DFT results

NaMnF4 (P21/c) by r2SCAN meta-GGA => V/N 12.8 Å3/atom; vs measured: volume 12.78 Å³/atom (diffraction)
Zn3Pd2Ba (P6/mmm) by r2SCAN meta-GGA => V/N 19.5 Å3/atom
CuYPbSe3 (Cmcm) by r2SCAN meta-GGA => V/N 24.3 Å3/atom
ZnAgLaAs2 (P3m1) by r2SCAN+rVV10 => V/N 22.5 Å3/atom
Tl3SbS3 (R3m) by DFT (PBE) => V/N 30.1 Å3/atom
GaHgMg2 (Fm-3m) by r2SCAN meta-GGA => V/N 19.6 Å3/atom
NiBaO2 (Cmcm) by PBE+U => V/N 16.2 Å3/atom; vs measured: volume 15.66 Å³/atom (diffraction)
Cu3Sr2 (R-3m) by r2SCAN meta-GGA => V/N 31.0 Å3/atom
Ge3Te2Cl2 (R-3m) by r2SCAN+rVV10 => V/N 26.0 Å3/atom
GaSb(PO4)2 (C2) by r2SCAN meta-GGA => V/N 14.9 Å3/atom
K2SiTe3 (Cmc21) by r2SCAN+rVV10 => V/N 42.2 Å3/atom
CaPr2Cu4P4 (P-3m1) by r2SCAN meta-GGA => V/N 18.6 Å3/atom
AuIn (P4/mmm) by PW91 => V/N 21.8 Å3/atom
3R-MoSe2 (R3m) by r2SCAN+D4 => V/N 21.0 Å3/atom
CaNaSb (P63/mmc) by r2SCAN+rVV10 => V/N 27.9 Å3/atom
VS (Pmmn) by r2SCAN+rVV10 => V/N 15.7 Å3/atom; vs measured: VS (P63/mmc): volume 14.21 Å³/atom (diffraction)